LiAgP2S6 (C2/c) was studied in r²SCAN shifted to the HSE06 gap, where its long-wavelength refractive index equals 2.45, its clamped-ion dielectric permittivity ε(∞) equals 6.00, its refractive index at 589 nm equals 2.62, its birefringence in the long-wavelength limit equals 0.084, its birefringence at 589 nm equals 0.120 and its Abbe number (νd) equals 9.6.

LiWSbO6 (Pbcn, no. 60) was studied in r²SCAN shifted to the HSE06 gap, where its long-wavelength refractive index equals 2.02, its clamped-ion dielectric permittivity ε(∞) equals 4.09, its refractive index at 589 nm equals 2.07, its birefringence in the long-wavelength limit equals 0.064, its birefringence at 589 nm equals 0.072 and its Abbe number (νd) equals 33.

Within r²SCAN+rVV10 shifted to the HSE06 gap, PtS2 (R-3m) is found to have a long-wavelength refractive index of 3.34, a clamped-ion dielectric permittivity ε(∞) of 11.2, a refractive index at 589 nm of 4.21, a birefringence in the long-wavelength limit of 0.600, a birefringence at 589 nm of 0.492 and a lowest photon energy with direct absorption coefficient α_dir ≥ 1 μm⁻¹ of 2.02 eV.

Within r²SCAN shifted to the HSE06 gap, LiRhSnO4 (Imma) is found to have a long-wavelength refractive index of 2.07, a clamped-ion dielectric permittivity ε(∞) of 4.28, a refractive index at 589 nm of 2.13, a birefringence in the long-wavelength limit of 0.082, a birefringence at 589 nm of 0.100 and an Abbe number (νd) of 24.

La2SnO2S3 (Pnma, no. 62) was studied in r²SCAN shifted to the HSE06 gap, where its long-wavelength refractive index equals 2.37, its clamped-ion dielectric permittivity ε(∞) equals 5.62, its refractive index at 589 nm equals 2.49, its birefringence in the long-wavelength limit equals 0.159, its birefringence at 589 nm equals 0.208 and its Abbe number (νd) equals 14.

BaGa2As2O7 (R32, no. 155) was studied in r²SCAN shifted to the HSE06 gap, where its long-wavelength refractive index equals 1.74, its clamped-ion dielectric permittivity ε(∞) equals 3.03, its refractive index at 589 nm equals 1.77, its birefringence in the long-wavelength limit equals 0.057, its birefringence at 589 nm equals 0.064 and its Abbe number (νd) equals 37.

Sr2Ti3O8 (C2/m) was studied in r²SCAN shifted to the HSE06 gap, where its long-wavelength refractive index equals 2.04, its clamped-ion dielectric permittivity ε(∞) equals 4.16, its refractive index at 589 nm equals 2.09, its birefringence in the long-wavelength limit equals 0.121, its birefringence at 589 nm equals 0.137 and its Abbe number (νd) equals 27.

Within r²SCAN+rVV10 shifted to the HSE06 gap, NH4Eu(SO4)2 (P21/c, no. 14) is found to have a long-wavelength refractive index of 1.71, a clamped-ion dielectric permittivity ε(∞) of 2.91, a refractive index at 589 nm of 1.77, a birefringence in the long-wavelength limit of 0.118, a birefringence at 589 nm of 0.173 and an Abbe number (νd) of 7.9. In experiments on NH4Eu(SO4)2 (phase not stated), the refractive index is 1.621 (at 589 nm, middle principal value).

Rb2Tl2PtO6 (C2/m, no. 12) was studied in r²SCAN shifted to the HSE06 gap, where its long-wavelength refractive index equals 2.20, its clamped-ion dielectric permittivity ε(∞) equals 4.86, its refractive index at 589 nm equals 2.35, its birefringence in the long-wavelength limit equals 0.344, its birefringence at 589 nm equals 0.454 and its lowest photon energy with direct absorption coefficient α_dir ≥ 1 μm⁻¹ equals 2.95 eV.

CsKCaI4 (I4mm, no. 107) was studied in r²SCAN+rVV10 shifted to the HSE06 gap, where its long-wavelength refractive index equals 1.77, its clamped-ion dielectric permittivity ε(∞) equals 3.14, its refractive index at 589 nm equals 1.82, its birefringence in the long-wavelength limit equals 0.007, its birefringence at 589 nm equals 0.007 and its Abbe number (νd) equals 25.

Within r²SCAN+rVV10 shifted to the HSE06 gap, SnS (Cmc21, no. 36) is found to have a long-wavelength refractive index of 3.43, a clamped-ion dielectric permittivity ε(∞) of 11.8, a refractive index at 589 nm of 4.38, a birefringence in the long-wavelength limit of 0.162, a birefringence at 589 nm of 0.309 and a lowest photon energy with direct absorption coefficient α_dir ≥ 1 μm⁻¹ of 1.60 eV. In the lab, SnS (Pnma) shows an electronic permittivity of 19 (single crystal, along b, 300 K, oscillator fit to polarised far-infrared reflectivity). In the lab, SnS (orthorhombic) shows a refractive index of 3.6 (single crystal, infrared, extrapolated to zero wavelength, excluding lattice and free-carrier parts, infrared reflection).

AlSe (P63/mmc, no. 194) was studied in r²SCAN+rVV10 shifted to the HSE06 gap, where its long-wavelength refractive index equals 2.50, its clamped-ion dielectric permittivity ε(∞) equals 6.23, its refractive index at 589 nm equals 2.68, its birefringence in the long-wavelength limit equals 0.130, its birefringence at 589 nm equals 0.166 and its lowest photon energy with direct absorption coefficient α_dir ≥ 1 μm⁻¹ equals 2.99 eV.